Sr2NH (R-3m) was studied in DD-r2SCANH with spin-orbit coupling, where its calculated energy gap equals 3.27 eV. Within r2SCANh, BrMg₂RbSe₂ (Imm2) is found to have a calculated energy gap of 3.83 eV. Within LDA, GeSiTa (Cm) is found to have a calculated energy gap of 0.00 eV. In the lab, GeSiTa (phase not stated) shows a band gap of 0 eV (metallic, no gap). Within HSE06, BrHf₂NbO₆ (P1) is found to have a calculated energy gap of 2.12 eV. Within HSE06, Li₂N₂Sn (P3̄m1) is found to have a calculated energy gap of 3.24 eV. Within LDA, TiP-type AsZr (P6₃/mmc) (under biaxial strain of +1% in the (0001) plane) is found to have a calculated energy gap of 0.00 eV. In experiments on unstrained AsZr (P63/mmc), the band gap is 0 eV (metallic, no gap). MAX-phase AlCCr₂ (at 3 GPa) was studied in LDA, where its calculated energy gap equals 0.00 eV. In experiments on AlCCr2 (MAX phase, P63/mmc) at ambient pressure, the band gap is 0 eV (a metal, no gap). AlGaN₂ (P4/mmm) was studied in HSE06@PBE, where its calculated energy gap equals 2.36 eV. CsTl2InCl4 (I4mm) was studied in r2SCAN+rVV10, where its calculated energy gap equals 1.82 eV. Within HSE06, BaLaO₄Sc (Cmcm) is found to have a calculated energy gap of 4.74 eV. Within PBEsol, half-Heusler FeSbTa is found to have a calculated energy gap of 0.86 eV. When FeSbTa (F-43m) is measured, the band gap is 0.53 eV (room-temperature FTIR reflectance). Within HSE06, Ca₄Cl₂NP (R3̄m) is found to have a calculated energy gap of 1.70 eV.